Computed values

| formula | symmetry | system | method | result | measured |
|---|---|---|---|---|---|
| ZrSiC₂ | R3m, #160 | - | GGA-PBE | lowest ω_opt(Γ) (< 0 if imaginary) 136.2 cm^-1 | - |
| ω-titanium | - | - | MEAM (force field) | mean atomic volume 17.5 A^3/atom | Ti (P63/mmc): volume = 17.64 Å³/atom (diffraction) |
| CsRu3RhAs4 | Pma2 | - | r2SCAN+rVV10 | formation energy per atom -0.35 eV/atom | - |
| L10 TaIr | - | - | r2SCAN meta-GGA | calculated density 19.58 g cm⁻³; decomposition energy (negative if stable) 1 meV/atom; cohesive energy 8.19 eV/atom; DOS(E_F) 0.68 per eV per atom | - |
| MgZnSSe | P3m1, #156 | external pressure of 6 GPa | MS2 | conduction-band effective mass 0.21 m0 | - |
| cesium titanium(IV) iodide | Fm-3m, #225 | - | r2SCAN+rVV10 | calculated density 4.80 g cm⁻³; decomposition energy (negative if stable) -60 meV/atom; cohesive energy 3.02 eV/atom | - |
| HgB₂S₄ | I-4, #82 | - | the RPA on the volume (on PBEsol's orbitals) | V_0 (RPA) 17.03 A^3/atom | - |
| scandium mononitride | I4/mmm, #139 | neutral vacant nitrogen site, biaxial ε_∥ = -3% on (001), 32 atoms/cell | GGA-PBE | average outward displacement of the defect's nearest neighbors 0.062 Å; max. displacement of host atoms 0.086 Å | - |
| SnGeF₄ | Aem2, #39 | - | rev-vdW-DF2 | total magnetic moment per atom 0.00 Bohr magnetons per atom | - |
| diamond (carbon) | - | external pressure of 4 GPa | SCC-DFTB (tight binding) | mean atomic volume 5.6 A^3/atom | C (Fd-3m) at ambient pressure: volume = 5.67 Å³/atom (diffraction) |
| K₂ZrSb₂O₆ | R-3m, #166 | - | r2SCAN meta-GGA | total magnetic moment per atom 0.00 Bohr magnetons per atom | - |
| InGaS₃ | Cm, #8 | - | GGA-PBEsol | computed electronic band gap 0.85 eV | InGaS3 (P61): band gap = 2.73 eV (imaging spectroscopic ellipsometry) |
| Y₃AsS₂ | Immm, #71 | - | GGA-PBEsol | total magnetic moment per atom 0.00 Bohr magnetons per atom | - |
| VZrC₂ | R-3m, #166 | - | GGA-PBEsol | electron-phonon resistivity at 300 K 36.4 uOhm cm | - |
| TiSiC₂ | P3m1, #156 | - | TPSS | computed E_g^dir 0.994 eV | - |
| K₂Zn₂AlAs₃ | P6₃mc, #186 | - | HSE06 hybrid DFT | computed direct gap E_g^dir 1.14 eV | - |